Calculated properties

Cs2MgH4 (I4/mmm), -1.2% biaxial strain in the (100) plane
functional: PBEsol
volume: 18.4 Å³ per atom
measured: unstrained Cs2MgH4 (Pnma): volume 23.59 Å³/atom (diffraction)